When MoSi4C5 (P3m1) is calculated with PBEsol+DMFT, the electronic heat capacity coefficient γ is 3.60 mJ/(mol K²).
When AuNi4 (C2/m) is calculated with PBEsol+DMFT, the electronic heat capacity coefficient γ is 117.80 mJ/(mol K²).
When Sc6Pd2Zn (Immm) is calculated with r2SCAN, the energy above hull is 54 meV/atom, the cohesive energy is 4.25 eV/atom, the states at Fermi level is 1.02 per eV per atom, the unenhanced Sommerfeld coefficient is 21.60 mJ/(mol K²) and the density is 4.84 g/cm³.
We ran r2SCAN on PtInBi (F-43m) and found that its energy above hull is 84 meV/atom, its cohesive energy is 3.81 eV/atom, its states at Fermi level is 0.34 per eV per atom, its unenhanced Sommerfeld coefficient is 2.43 mJ/(mol K²), its density is 11.88 g/cm³ and its formation energy with spin-orbit coupling is -0.304 eV/atom.
We ran r2SCAN on Y3Co2Ge4 (C2/m) and found that its vibrational entropy (50 K) is 24.3 J/(mol K), its vibrational entropy (100 K) is 97.2 J/(mol K), its vibrational entropy (200 K) is 218.7 J/(mol K), its vibrational entropy (298 K) is 301.5 J/(mol K), its vibrational entropy (600 K) is 453.6 J/(mol K) and its vibrational entropy (1000 K) is 567.9 J/(mol K).
We ran r2SCAN on MgNa4Si2Se6 (C2) and found that its vibrational entropy (50 K) is 55 J/(mol K), its vibrational entropy (100 K) is 166 J/(mol K), its vibrational entropy (200 K) is 337 J/(mol K), its vibrational entropy (298 K) is 452 J/(mol K), its vibrational entropy (600 K) is 671 J/(mol K) and its vibrational entropy (1000 K) is 833 J/(mol K).
We ran r2SCAN+U on CoNi2TeO6 (R3) and found that its vibrational entropy (50 K) is 7 J/(mol K), its vibrational entropy (100 K) is 35 J/(mol K), its vibrational entropy (200 K) is 108 J/(mol K), its vibrational entropy (298 K) is 175 J/(mol K), its vibrational entropy (600 K) is 324 J/(mol K) and its vibrational entropy (1000 K) is 445 J/(mol K).
We ran PET-OMAD-S (machine-learned potential) on LiNbO3-type magnesium titanate (MgTiO3) (R3c) and found that its lowest optical phonon at the zone centre (negative if imaginary) is 221.0 cm⁻¹, its mean linear thermal expansion coefficient at 300 K is 10.95 10⁻⁶/K, its mean Grüneisen parameter at 300 K is 1.774, its heat capacity at constant pressure at 300 K is 94.75 J/(mol K) and its entropy at 298.15 K is 76.35 J/(mol K). Experimentally, MgTiO3 (R-3) has a linear thermal expansion coefficient of 9.2 10⁻⁶/K (313 to 673 K, commercial dielectric ceramic grade), a heat capacity of 93.05 J/(mol K) (298.15 K, evaluated compilation) and a standard entropy of 74.56 J/(mol K) (298.15 K, low-temperature calorimetry).
When YNbRh2Bi2 (Pmn21) is calculated with r2SCAN, the isochoric heat capacity (50 K) is 51.6 J/(mol K), the isochoric heat capacity (100 K) is 105.6 J/(mol K), the isochoric heat capacity (200 K) is 136.2 J/(mol K), the isochoric heat capacity (298 K) is 143.4 J/(mol K), the isochoric heat capacity (600 K) is 148.2 J/(mol K) and the isochoric heat capacity (1000 K) is 148.8 J/(mol K).
We ran r2SCAN on ZnPtRhTi (F-43m) and found that its energy above hull is 64 meV/atom, its cohesive energy is 5.14 eV/atom, its states at Fermi level is 0.80 per eV per atom, its unenhanced Sommerfeld coefficient is 7.52 mJ/(mol K²), its density is 11.89 g/cm³ and its formation energy with spin-orbit coupling is -0.808 eV/atom.
When Ru2UAc (R-3m) is calculated with r2SCAN, the energy above hull is 0.0 meV/atom, the cohesive energy is 5.76 eV/atom, the states at Fermi level is 0.64 per eV per atom, the unenhanced Sommerfeld coefficient is 6.00 mJ/(mol K²), the density is 11.32 g/cm³ and the formation energy with spin-orbit coupling is -0.395 eV/atom.
When amorphous In–Sn–Al–O (33.5 at.% In, 3.1 at.% Sn, 2.8 at.% Al and 60.6 at.% O) is calculated with r2SCAN+rVV10 (remark: a learned potential made the glass), the vibrational entropy at 300 K is 2.60 k_B per atom and the zero-point energy is 62.5 meV/atom.